First-principles data

Formula  Space group  Case  Method  Remark  Result  measured
Na3CuO3  P42/mnm  -  r²SCAN  -  band gap Eg neglecting spin-orbit coupling (r2SCAN) 1.53 eV  -
K2Cd(SeO3)2  R-3m  -  r²SCAN  -  E_hull 0.0 meV/atom; cohesive energy Ec 3.67 eV/atom; crystal density 4.16 g/cm^3  -
Co6Al5Si  Cmmm  -  r²SCAN  -  elastic stiffness C11 385 GPa; elastic stiffness C12 60.4 GPa; elastic stiffness C13 121 GPa; elastic stiffness C22 383 GPa; elastic stiffness C23 120 GPa; elastic stiffness C33 368 GPa  -
barium metatantalate  P4/mmm, No. 123  -  r²SCAN  -  bulk elastic modulus 213 GPa  -
Y3Mg2Au4  Amm2  -  r²SCAN  -  g(EF) 0.65 per eV per atom  -
Cr4BiAgO14  I4, No. 79  -  r2SCAN+SOC  The holes are so heavy that they may hop rather than move in bands, which the calculation assumes  undoped electrical conductivity over relaxation time at 900 K 2.7e-05 ×10¹⁸ per Ω m s  -
Sc on InAlAs2(001)  -  -  r²SCAN  -  interfacial energy γ -2.24 J m-2  -
Cu4Pt2La3  C2/m, No. 12  -  r²SCAN  -  plasma frequency ωp 3.84 eV; Fermi velocity vF (rms) 4.12 ×10⁵ m/s; electrical resistivity times electron MFP 15.1 ×10⁻¹⁶ Ω m²; lowest plasma frequency ωp 3.40 eV; largest principal plasma frequency 4.08 eV; product of resistivity and electron mean free path along the most favourable axis 13.4 ×10⁻¹⁶ Ω m²  -
OsMn2TlO8  Cmmm, No. 65  -  r2SCAN+U  -  size of the spin moment per manganese atom with spin-orbit interaction included 3.17 Bohr magnetons; size of the spin moment per osmium atom with spin-orbit interaction included 0.40 Bohr magnetons  -
In3PtMg3  P63/mmc, No. 194  -  r²SCAN  -  DOS at the Fermi level (SOC included) 0.31 per eV per atom  -
2H-molybdenum(IV) telluride  -  under uniaxial strain of -0.5% in the [1-100] direction  rVV10  -  wavenumber of the lowest-lying optical phonon at the Brillouin zone centre (negative if imaginary) 22.76 cm⁻¹; lattice thermal conductivity at 300 K, averaged over x, y and z 14.44 W m⁻¹ K⁻¹; lattice thermal conductivity κ⊥ (normal to c) at 300 K 20.46 W m⁻¹ K⁻¹; phonon thermal conductivity along the c-axis at 300 K 2.403 W m⁻¹ K⁻¹; direction-averaged lattice contribution to the thermal conductivity at 300 K with every element isotopically pure 15.34 W m⁻¹ K⁻¹  unstrained MoTe2 (P63/mmc): thermal conductivity = 2.5 W/(m K) (single crystal, along c, 300 K, TDTR), thermal conductivity = 19 W/(m K) (single crystal, in the basal plane, 300 K, beam-offset TDTR)
Cu2Ta4N  Fd-3m, No. 227  -  r²SCAN  -  heat of formation -0.5 eV/atom  -
Zr3Pt12Al  P4/mmm  -  r²SCAN  -  plasma frequency ωp 2.47 eV; Fermi velocity vF (rms) 3.64 ×10⁵ m/s; electrical resistivity times electron MFP 33.5 ×10⁻¹⁶ Ω m²; lowest plasma frequency ωp 2.20 eV; largest principal plasma frequency 2.60 eV; product of resistivity and electron mean free path along the most favourable axis 30.8 ×10⁻¹⁶ Ω m²  -
hexagonal lanthanum fluoride selenide (10-10) on cubic zinc aluminate (100)  -  -  r2SCAN+rVV10  -  minimum atom–atom distance between film and substrate 1.83 Å  -
Ca6Ag5Au  Cmmm  -  r²SCAN  -  imaginary part of the interband dielectric function at 3 eV 4.0; imaginary part of the interband dielectric function at 5 eV 3.0  -
TaIrAs  Pnma  (100) surface  r²SCAN  -  γ_surf 0.9 J m-2  -
Hf3N  P6322, No. 182  -  r²SCAN  -  CIELAB lightness L* 73; a* value 1; b* coordinate in CIELAB colour space -2; CIE 1976 a,b chroma 2  -
SrTiO3  P4mm  Ti vacancy, in the growth that favours it most  r2SCAN with HSE06 band edges  further charges may be stable; By its imaginary polar vibration the perfect crystal would distort at 0 K, and these numbers are for the undistorted form  formation energy at the VBM for charge state +2 3.46 eV; formation energy at the VBM for charge state +1 4.30 eV; formation energy at the VBM for charge state 0 5.32 eV; formation energy at the VBM for charge state -1 6.60 eV; formation energy at the VBM for charge state -2 8.18 eV; formation energy at the VBM for charge state -4 9.33 eV  -
In4GeO4  Cmc21  -  r2SCAN0  -  calculated lowest direct band-gap energy E_dir 2.570 eV  -
AlGa3As4  P3m1, No. 156  -  r2SCAN+D3(BJ)  -  mean atomic volume 23 Å³ per atom  -
C12H14N4O3  P-1, No. 2  -  r2SCAN+rVV10  -  Pugh's ductility index (B/G) 2.58; P-wave velocity VP 3.61 km s⁻¹; transverse acoustic velocity 1.83 km s⁻¹; mean acoustic wave velocity 2.05 km s⁻¹; Debye characteristic temperature 292 K; theoretical minimum κL 0.93 W m⁻¹ K⁻¹  -
Mn2Ge  I4/mmm  (001) surface, 18.4 Å film  DFT-LDA  -  N(E) within ~0.2 eV of EF 1.059 states/eV per atom; spin polarization near the Fermi level 12.28 %; largest single-site spin moment (m_max) 2.221 Bohr magnetons  -
parakeldyshite (ZrNa2Si2O7)  -  -  r²SCAN  -  mean onsite force constant of the sodium atoms 43 N/m; mean onsite force constant of the zirconium atoms 390 N/m; mean onsite force constant of the silicon atoms 743 N/m; mean onsite force constant of the oxygen atoms 303 N/m  -
SrCo3P4O14  P21/c, No. 14  -  r2SCAN+U  -  rms displacement u_rms of Sr along [100] at T = 298 K 0.081 Å; rms vibrational amplitude of Sr in the b direction at 298 K 0.104 Å; root-mean-square displacement of strontium along the c axis at 298 K 0.084 Å; rms displacement u_rms of Co along [100] at T = 298 K 0.078 Å; rms vibrational amplitude of Co in the b direction at 298 K 0.078 Å; root-mean-square displacement of cobalt along the c axis at 298 K 0.073 Å  -
Al4Si3O12  I4122, No. 98  (101)-oriented surface  r²SCAN  -  γ_surf 1.3 J m-2  -
Hg2MgS3  Imm2, No. 44  CB electrons  r2SCAN+SOC  -  maximum power factor divided by relaxation time at 300 K 1.4 ×10¹⁰ W/(m K² s); maximum power factor divided by relaxation time at 600 K 4.0 ×10¹⁰ W/(m K² s); maximum power factor divided by relaxation time at 900 K 7.2 ×10¹⁰ W/(m K² s)  -
Ir2Fe  C2/m, No. 12  -  r²SCAN  -  mean atoms-in-molecules (AIM) charge on Fe 0.73 e; mean atoms-in-molecules (AIM) charge on Ir -0.37 e  -
Ga4CoTi5  P4/mmm, No. 123  -  r²SCAN  -  magnetization M 0.0 μB/atom  -
PtSi2  Pnnm, No. 58  -  r²SCAN  -  heat of formation -0.4 eV/atom  -
AlZrSbO6  P42nm  electrons  HSE06+SOC  -  largest ratio of power factor to scattering time at 600 K with a thermopower of at least 100 μV/K in magnitude 15 ×10¹⁰ W/(m K² s)  -
Mo3CuNa4O12  P-1, No. 2  -  r2SCAN+U  -  ΘCW -24 K  -
Ga6Mn5  C2/m, No. 12  (110)-oriented surface  r²SCAN  -  work function φ 4.2 eV  -